DFT results

According to r2SCAN with HSE06 band edges, the bismuth vacancy in kyawthuite (BiSbO4) (remark: further charges may be stable) has an E_ZPL (electron capture, initial charge +1) of 2.81 eV and a lattice relaxation energy for electron capture by the +1 charge state of 2.33 eV. At the r2SCAN+rVV10 level, C14H9Cl2NO5 (#2) shows a distance to the convex hull of 394 meV per atom, an energy of cohesion of 5.06 eV atom⁻¹ and a mass density of 1.66 g/cm3. At the r2SCAN level, Ba2Zn7In (P-4m2) shows a ρλ along the worst axis of 23.8 ×10⁻¹⁶ Ω m². According to r2SCAN+rVV10, PtRb2Cl4 (#123) has a n(Rb 4p) per atom summed over filled states of 6.0, a band center ε_4p − E_VBM of occupied Rb states of -9.53 eV, a n(Pt 5d) per atom summed over filled states of 8.6, a band center ε_5d − E_VBM of occupied Pt states of -1.47 eV, a n(Cl 3p) per atom summed over filled states of 5.5 and a band center ε_3p − E_VBM of occupied Cl states of -2.71 eV. At the r2SCAN level, WBa3O5I2 (#63) shows a n(Ba 5p) per atom summed over filled states of 5.9, a band center ε_5p − E_VBM of occupied Ba states of -10.96 eV, a n(W 5d) per atom summed over filled states of 3.2, a band center ε_5d − E_VBM of occupied W states of -3.92 eV, a n(O 2p) per atom summed over filled states of 5.1 and a band center ε_2p − E_VBM of occupied O states of -2.16 eV. According to r2SCAN+rVV10, K3Ce2YS6 (C2/m) has an energy separation to the next valence band of the same spin of 0.00 eV and a ΔE to VB top of opposite spin of 2.06 eV. According to r2SCAN with HSE06's shift, a-As–Se (12 at.% As and 88 at.% Se) (remark: a learned potential made the glass; this method failed a lab check: Tauc gap, between like materials) has a calculated Eg (Tauc) of 1.408 eV. At the r2SCAN level, Pd2NiB (#51) shows a bandwidth of hyperbolic dispersion of 0.00 eV and an average imaginary part of the interband relative permittivity (800–2500 nm) of 50. At the rev-vdW-DF2 level, Fe3Al2Si3O12 (Ia-3d) (remark: in its own antiferromagnetic order) shows a magnetic moment per atom of 0.00 μ_B/atom. At the r2SCAN with spin–orbit coupling level, CoCr3V4 (#47) shows a Co orbital moment for magnetization along the a axis of 0.046 μB and a mL(Co) with spins along the c direction of 0.048 μB. According to r2SCAN+U, LaMoO4 (Cmcm) (at 600 K) has a median vg (heat carriers, highest-κ direction) of 2.6 km s⁻¹ and a median phonon lifetime (heat-carrying modes, κ_max direction) of 1.8 ps. At the GAM level, Pb3S2Se (#15) (remark: doubtful: it includes the strain energy of another functional's geometry) shows an E_form of -0.41 eV atom⁻¹. At the r2SCAN+U level, Nb2CuLaO7Br (#123) shows a distance to the convex hull of 38 meV per atom and a mass density of 5.42 g/cm3. In the lab, BiRh (P63/mmc) shows a density of 12.5 g/cm³ (powder, 293 K, annealed at 250 C, immersion in CCl4). According to r2SCAN, NiAs-type BiRh has a modulus of rigidity of 46.2 GPa, a Young's modulus of elasticity of 124 GPa, a Poisson's ratio ν of 0.34, a mass density of 12.3 g/cm3, a hydrostatic bulk modulus of 128 GPa and an A^U of 0.57. At the HSE06 with spin–orbit coupling level, holes in AgCuZnGeTe4 (I-4) shows a largest ratio of power factor to scattering time at 300 K with a thermopower of at least 100 μV/K in magnitude of 4.0 ×10¹⁰ W/(m K² s), a largest ratio of power factor to scattering time at 600 K with a thermopower of at least 100 μV/K in magnitude of 14 ×10¹⁰ W/(m K² s) and a largest ratio of power factor to scattering time at 900 K with a thermopower of at least 100 μV/K in magnitude of 31 ×10¹⁰ W/(m K² s). According to r2SCAN+U, RhNi2Cu3O6 (#12) has an incompressibility of 151 GPa. At the r2SCAN level, AgGaS2O8 (#12) shows an E_form of -1.43 eV atom⁻¹. According to r2SCAN with spin–orbit coupling, conduction electrons in SrBaOTe (#129) has a thermoelectric power at 300 K and a carrier density of 1e+18 cm⁻³ of -389 μV/K, a thermoelectric power at 300 K and a carrier density of 1e+19 cm⁻³ of -200 μV/K and a thermoelectric power at 300 K and a carrier density of 1e+20 cm⁻³ of -64 μV/K. According to r2SCAN with HSE06 band edges, a bismuth-on-calcium antisite defect in Bi2CaO4 (#15) (8f site at (0.21, 0.21, 0.34), most favorable growth conditions for the defect) (remark: further charges may be stable) has a formation energy with the Fermi level at midgap of -0.48 eV. According to HSE06 with spin–orbit coupling, holes in Rb2PdC2 (P-3m1) has a thermoelectric power at 300 K and a carrier density of 1e+18 cm⁻³ of 717 μV/K, a thermoelectric power at 300 K and a carrier density of 1e+19 cm⁻³ of 519 μV/K, a thermoelectric power at 300 K and a carrier density of 1e+20 cm⁻³ of 319 μV/K and a thermoelectric power at 300 K and a carrier density of 1e+21 cm⁻³ of 114 μV/K. According to r2SCAN shifted to the HSE06 gap, InAgLi2Cl6 (#146) has a direct absorption onset at α = 1 μm⁻¹ of 4.08 eV, a calculated E_onset − Eg of 0.37 eV, a direct absorption onset at α = 10 μm⁻¹ of 4.50 eV, a linear absorption coefficient (direct transitions, 589 nm) of 0.00 per μm and a photovoltaic efficiency limit of a 0.5 μm film from direct optical transitions of 0.1 %. According to r2SCAN, Ni3La7 (#186) has a principal EFG component Vzz at the Ni site of 5.53 ×10²¹ V/m², an EFG asymmetry parameter η at the Ni site of 0.98, a magnitude of e²qQ/h at the Ni site of 21.7 MHz and a highest-frequency Ni NQR line of 12.4 MHz. According to PBEsol, the (11-20) facet of NiCoFeMn (#156) (4.9 Å thick film) (remark: doubtful: the cells may differ in a second way, such as a distortion that only some of them made, so their differences needn't come from the stated change) has a mean NN distance of 2.334 angstrom and an extent of the slab's atomic coordinates along the surface normal of 4.303 angstrom. At the r2SCAN+rVV10 level, N3H (#9) shows a mass density of 1.56 g/cm3, an E_compound − E_competing phases of 549 meV per atom and an energy of cohesion of 3.79 eV atom⁻¹. At the PBEsol level, Zn2CdMg2O5 (#166) (uniaxially strained by +1.5% along [1-100]) shows a softest optical mode frequency at q = 0 (negative if unstable) of 70.89 cm^-1. According to TASK, MoCs2OCl5 (#107) (remark: doubtful) has a conduction-band effective mass of 3.37 m_0. At the r2SCAN with spin–orbit coupling level, holes in PdHgCs2Cl6 (#139) (remark: The undoped crystal's own electrons and holes change the coefficient by 10 μV/K or more up to 10¹⁸ per cm³ at 900 K, and the second set's often at heavier doping and lower temperature too. Those values hang on the gap, and on giving electrons and holes the same relaxation time. r2SCAN usually makes a gap too narrow. HSE06 gives these bands a gap of 2.15 eV) shows a maximum PF/τ at 300 K of 14 ×10¹⁰ W/(m K² s), a maximum PF/τ at 600 K of 30 ×10¹⁰ W/(m K² s) and a maximum PF/τ at 900 K of 37 ×10¹⁰ W/(m K² s). At the r2SCAN+rVV10 level, C15H13N3O2S (#2) shows a principal EFG component Vzz at the S site of 2.05 ×10²¹ V/m², an EFG asymmetry parameter η at the S site of 0.80, a magnitude of e²qQ/h at the S site of 3.44 MHz and a highest-frequency S NQR line of 1.90 MHz. At the r2SCAN level, CaLaAu4 (Imm2) shows a modulus of rigidity of 14.2 GPa, a Young's modulus of elasticity of 40.1 GPa, a Poisson's ratio ν of 0.42, a mass density of 11.5 g/cm3, a hydrostatic bulk modulus of 73.5 GPa and an A^U of 4.3. According to HSE06, RhPt2MgO6 (#65) has a magnitude of the largest Rh magnetic moment within atomic spheres of 0.67 μB. According to r2SCAN, AuNiY3 (#12) has a ρλ along the worst axis of 27.8 ×10⁻¹⁶ Ω m² and a current spin polarisation P of -4 %. Experimentally, Mg3P2 (Pn-3m) has a volume of 20.75 Å³/atom (diffraction). At the r2SCAN level, Mg3P2 (#164) shows an atomic volume of 19.4 Å^3/atom.